HfTaN2 (P-6m2, no. 187) was studied in DFT (PBEsol), where its ρ_ab (phonon-limited, 300 K) equals 30.79 μΩ cm, its phonon-limited resistivity along the c axis at 300 K equals 13.38 μΩ cm, its electron-phonon coupling strength λ equals 0.419 and its electron mean free path at 300 K equals 6.790 nm.
Within DFT (PBEsol), RuIr (P4/mmm, no. 123) is found to have a ρ_ab (phonon-limited, 300 K) of 6.004 μΩ cm, a phonon-limited resistivity along the c axis at 300 K of 5.977 μΩ cm, an electron-phonon coupling strength λ of 0.496 and an electron mean free path at 300 K of 7.168 nm.
Within DFT (PBEsol), VNbCN (R3m, no. 160) is found to have a ρ_ab (phonon-limited, 300 K) of 44.77 μΩ cm, a phonon-limited resistivity along the c axis at 300 K of 76.81 μΩ cm, an electron-phonon coupling strength λ of 1.046 and an electron mean free path at 300 K of 1.877 nm.
Within DFT (PBEsol), AuIn2 (Fm-3m, no. 225) (+1% uniaxial deformation along [001], cell otherwise fixed) is found to have a ρ_ab (phonon-limited, 300 K) of 8.105 μΩ cm, a phonon-limited resistivity along the c axis at 300 K of 7.918 μΩ cm, an electron-phonon coupling strength λ of 0.408 and an electron mean free path at 300 K of 14.89 nm. In experiments on unstrained AuIn2 (Fm-3m), the resistivity is 8 μΩ cm (295 K, quoted from Jan et al.).
Within DFT (PBEsol), OsO2 (P42/mnm) (+3% biaxial strain in the (001) plane, other dimensions held) (remark: doubtful) is found to have a ρ_ab (phonon-limited, 300 K) of 56.95 μΩ cm, a phonon-limited resistivity along the c axis at 300 K of 62.39 μΩ cm, an electron-phonon coupling strength λ of 3.288 and an electron mean free path at 300 K of 4.811 nm. In the lab, unstrained OsO2 (P42/mnm) shows a resistivity of 15 μΩ cm (295 K) and a resistivity of 16 μΩ cm (single crystal, 295 K).
LaI (P63/mmc, no. 194) was studied in r2SCAN meta-GGA, where its ρ_ab (phonon-limited, 300 K) equals 27.41 μΩ cm, its phonon-limited resistivity along the c axis at 300 K equals 140.3 μΩ cm, its electron-phonon coupling strength λ equals 0.228 and its electron mean free path at 300 K equals 10.09 nm.
Within r2SCAN meta-GGA, Zr2CN (R-3m, no. 166) is found to have a ρ_ab (phonon-limited, 300 K) of 12.60 μΩ cm, a phonon-limited resistivity along the c axis at 300 K of 13.23 μΩ cm, an electron-phonon coupling strength λ of 0.489 and an electron mean free path at 300 K of 8.668 nm.
WMo3 (P4/mmm, no. 123) was studied in DFT (PBEsol), where its ρ_ab (phonon-limited, 300 K) equals 6.030 μΩ cm, its phonon-limited resistivity along the c axis at 300 K equals 6.484 μΩ cm, its electron-phonon coupling strength λ equals 0.383 and its electron mean free path at 300 K equals 12.39 nm.
beta-LiAl (Fd-3m) (-1.5% uniaxial strain along [111]) was studied in r2SCAN meta-GGA, where its ρ_ab (phonon-limited, 300 K) equals 32.90 μΩ cm, its phonon-limited resistivity along the c axis at 300 K equals 39.72 μΩ cm, its electron-phonon coupling strength λ equals 0.210 and its electron mean free path at 300 K equals 17.06 nm. In experiments on unstrained LiAl (Fd-3m), the resistivity is 21 μΩ cm (295 K) and the resistivity is 27 μΩ cm (295 K).
Nb2InC MAX phase (P63/mmc, no. 194) was studied in r2SCAN meta-GGA, where its ρ_ab (phonon-limited, 300 K) equals 20.22 μΩ cm, its phonon-limited resistivity along the c axis at 300 K equals 40.10 μΩ cm, its electron-phonon coupling strength λ equals 0.383 and its electron mean free path at 300 K equals 6.582 nm.
Within r2SCAN meta-GGA, D022 NbAl3 (I4/mmm) (remark: doubtful) is found to have a ρ_ab (phonon-limited, 300 K) of 22.46 μΩ cm, a phonon-limited resistivity along the c axis at 300 K of 20.51 μΩ cm, an electron-phonon coupling strength λ of 0.067 and an electron mean free path at 300 K of 49.40 nm.
purple plague (AuAl2) ((001) in-plane biaxial strain of +2%, no out-of-plane cell relaxation) was studied in DFT (PBEsol), where its ρ_ab (phonon-limited, 300 K) equals 6.245 μΩ cm, its phonon-limited resistivity along the c axis at 300 K equals 6.439 μΩ cm, its electron-phonon coupling strength λ equals 0.352 and its electron mean free path at 300 K equals 17.45 nm. In experiments on unstrained AuAl2 (face-centred cubic, Fm-3m), the resistivity is 7.9 μΩ cm.
Within DFT (PBEsol), TiTa3Al2C2 (P3m1, no. 156) (fixed TiW3Al2C2 cell) is found to have a ρ_ab (phonon-limited, 300 K) of 12.39 μΩ cm, a phonon-limited resistivity along the c axis at 300 K of 49.18 μΩ cm, an electron-phonon coupling strength λ of 0.258 and an electron mean free path at 300 K of 10.35 nm.
Within DFT (PBEsol), NiAs-type SnCu is found to have a ρ_ab (phonon-limited, 300 K) of 5.019 μΩ cm, a phonon-limited resistivity along the c axis at 300 K of 6.710 μΩ cm, an electron-phonon coupling strength λ of 0.322 and an electron mean free path at 300 K of 16.98 nm.
Within DFT (PBEsol), alpha-Hf ((0001) in-plane biaxial strain of +2%, no out-of-plane cell relaxation) is found to have a ρ_ab (phonon-limited, 300 K) of 31.99 μΩ cm, a phonon-limited resistivity along the c axis at 300 K of 31.45 μΩ cm, an electron-phonon coupling strength λ of 0.435 and an electron mean free path at 300 K of 4.727 nm. Experimentally, unstrained Hf (P63/mmc) has an electron–phonon coupling constant of 0.34 (by McMillan's formula). Experimentally, unstrained Hf (hexagonal, P63/mmc) has a resistivity of 32 μΩ cm (single crystal, in the basal plane, 273 K) and a resistivity of 32.7 μΩ cm (single crystal, along c, 273 K).
Within DFT (PBEsol), CuAl2-type Ta2Ni (fixed Ta2Si cell) is found to have a ρ_ab (phonon-limited, 300 K) of 71.35 μΩ cm, a phonon-limited resistivity along the c axis at 300 K of 55.08 μΩ cm, an electron-phonon coupling strength λ of 0.729 and an electron mean free path at 300 K of 1.958 nm.